Calculated properties

Ga2Al2As2PSb in P2; HSE06 hybrid DFT; theoretical density: 4.336 g/cm3; mean nearest-neighbor separation: 2.451 Å; cell length a: 5.746 Å; b-axis lattice constant: 5.747 Å; length of lattice vector c: 5.752 Å; interaxial angle β in the conventional cell: 90.03 degrees
Cu₃K₂Br₅ in C2/m, no. 12; r2SCAN meta-GGA; formation energy per atom: -1.05 eV per atom
La₄GeSbN in Cmcm, no. 63; r2SCAN+rVV10; La 5d orbital occupancy per atom: 1.9; occupied La 5d band center relative to the Fermi level: -2.22 eV; La 4f orbital occupancy per atom: 0.2; occupied La 4f band center relative to the Fermi level: -1.96 eV; Ge 4s orbital occupancy per atom: 1.4; occupied Ge 4s band center relative to the Fermi level: -7.81 eV
Pt₄NiCo₃ in I4/mmm, no. 139; r2SCAN meta-GGA; Vzz at the Ni nucleus: 2.62 ×10²¹ V/m²; EFG asymmetry (Ni): 0.00; absolute value of the nuclear quadrupole coupling constant of nickel: 10.3 MHz; position of the highest-frequency peak in the nickel NQR spectrum: 5.13 MHz
CuRu₃Sc₂ in R3̄m, no. 166; r2SCAN meta-GGA; unscreened Drude plasma energy: 4.10 eV; minimum Drude plasma frequency over polarization directions: 3.40 eV; lowest-energy plasmon: 9.91 eV; −ε′/ε″ (633 nm): 0.37; solar absorptance αs (opaque): 34 %; T_vis of a 10 nm film: 16 %
ZnMg₅Se₆ in Cm, no. 8; HSE06 hybrid DFT; electron effective mass m*: 0.20 m_0
ZnZrSc₂ in P4mm, no. 99; r2SCAN meta-GGA; Vzz at the Zr nucleus: 0.62 ×10²¹ V/m²; EFG asymmetry (Zr): 0.00; absolute value of the nuclear quadrupole coupling constant of zirconium: 2.65 MHz; position of the highest-frequency peak in the zirconium NQR spectrum: 0.796 MHz; Vzz at the Zn nucleus: -1.69 ×10²¹ V/m²; EFG asymmetry (Zn): 0.00
Bi₂TeSe₂ in R3m, no. 160; GW (G0W0 from r2SCAN); calculated energy band gap: 0.83 eV; vs expt.: Bi2TeSe2 (alloy, R-3m): band gap 0.25 eV (ARPES at 10-80 K)
RhIr₂V in P4/mmm, no. 123, +2% biaxial strain in the (110) plane; r2SCAN meta-GGA (remark: doubtful); lowest ω_opt(Γ) (< 0 if imaginary): 70.62 cm⁻¹
ZrHf₂Se₄S₂ in Cm, no. 8; GW (G0W0 from r2SCAN); calculated energy band gap: 1.43 eV
NiRuMo₂ in I4/mmm, no. 139; WC; volume: 13.6 Å³/atom
GaIrTcTa in F4̄3m, no. 216; r2SCAN meta-GGA; volume: 14.9 Å³/atom
IrMo₃ in Pm3̄n, no. 223, cerium incorporated on the molybdenum sublattice, 1 in 24; r2SCAN meta-GGA; substitution energy: 1.09 eV
Au₂Ti in I4/mmm, no. 139; HSE06 hybrid DFT; DOS within ~0.4 eV of EF: 0.319 states/eV per atom; degree of spin polarisation around EF: 30.30 %; largest atomic spin magnetic moment: 0.724 Bohr magnetons
BiMnO₅P in P2₁/c, no. 14; HSE06 hybrid DFT; calculated energy band gap: 4.14 eV
Ru(0001) on Bi2O3(010) (bismite structure); r2SCAN+rVV10 with HSE06 band edges; n-SBH: 1.18 eV
ZnRh₄Fe₃ in Pmmm, no. 47; r2SCAN meta-GGA; Fe 3d partial density of states at the Fermi level per eV per Fe atom: 0.48; Rh 4d partial density of states at the Fermi level per eV per Rh atom: 0.12; Zn 3d partial density of states at the Fermi level per eV per Zn atom: 0.007
Ca2CuSb2 in Cmc21; r2SCAN+rVV10; volume: 26.6 Å³/atom
C8H8CuN4NaO2Se4 in P21/c; r2SCAN + spin-orbit coupling; valence-band spin splitting: 0.00 meV; α (VB spin splitting): 0.00 eV Å; CB spin splitting: 0.00 meV; conduction-band spin-splitting constant α: 0.00 eV Å
orthorhombic perovskite magnesium titanate in Pnma, no. 62; r2SCAN meta-GGA; effective electron mass in the a direction: 1.1 m_0; electron effective mass along [001]: 1.3 m_0; electron effective mass me* along the b direction: 1.3 m_0
Hg3TeS2 in Cc; r2SCAN + spin-orbit coupling (remark: The undoped crystal's own electrons and holes change the coefficient by 10 μV/K or more up to 10¹⁹ per cm³ at 300 K, up to 10²⁰ at 600 K and up to 10²⁰ at 900 K, and the second set's often at heavier doping and lower temperature too. Those values, of which some even have their sign reversed, hang on the gap, and on giving electrons and holes the same relaxation time. r2SCAN usually makes a gap too narrow); thermopower S at 300 K (undoped, direction of third-highest electrical conductivity): -87 uV/K; thermopower S at 600 K (undoped, direction of third-highest electrical conductivity): -77 uV/K; thermopower S at 900 K (undoped, direction of third-highest electrical conductivity): -71 uV/K
MgSiAsP in Cc, no. 9, iron incorporated on the magnesium sublattice; r2SCAN with HSE06 band edges; unpaired-electron count n_unp at a net charge of +1: 5; unpaired-electron count n_unp at a net charge of 0: 4; unpaired-electron count n_unp at a net charge of -1: 3
YAu2Ge2 in I4/mmm; DFT (PBEsol) (remark: without LO-TO splitting); highest Γ-point phonon frequency: 288 cm⁻¹
Th7Rh3 in P63mc; r2SCAN meta-GGA; incompressibility: 78 GPa
Sn₂Pd₇CuAu₂ in Cm, no. 8; DFT (PBEsol); DOS within ~0.4 eV of EF: 0.427 states/eV per atom
NaP₄N₇ in Pmn2₁, no. 31; r2SCAN shifted to the HSE06 gap; energy at which direct absorption first reaches 1 per micrometre: 5.89 eV; calculated excess of the optical onset over the energy gap: 0.09 eV; energy at which direct absorption first reaches 10 per micrometre: 6.17 eV; direct absorption coefficient at 589 nm: 0.00 per μm; η_max of an ideal 0.5 μm thick solar cell (direct transitions only): 0.0 %
Cu₄Mg₂Ca in I4/mcm, no. 140, (101) surface plane, 11.1 Å film; HISS; calculated energy band gap: 0.00 eV
ordered Ga₀.₅Al₀.₅N in Pmc2₁, no. 26, (010) surface plane; r2SCAN meta-GGA; specific surface energy: 1.93 J m-2
RuTiK₂F₆ in Fm3̄m, no. 225; r2SCAN+D3(BJ)-ATM (remark: doubtful); volume: 15.6 Å³/atom
beta-NaFeO2-type magnesium tin nitride; r2SCAN meta-GGA; centre of the most intense infrared absorption band: 554 cm⁻¹; intensity of the strongest IR band: 701 km/mol; total infrared intensity: 3547 km/mol; largest ωLO among the polar modes: 720 cm⁻¹
YBiS3 in P21/m, holes; HSE06 + spin-orbit coupling; S at carrier concentration 1e+18 cm⁻³ and T = 900 K: 618 uV/K; S at carrier concentration 1e+19 cm⁻³ and T = 900 K: 420 uV/K; S at carrier concentration 1e+20 cm⁻³ and T = 900 K: 230 uV/K; S at carrier concentration 1e+21 cm⁻³ and T = 900 K: 89 uV/K
SnCs₂BrI₃ in I4mm, no. 107; DFT (PBEsol); formation energy per atom: -1.34 eV per atom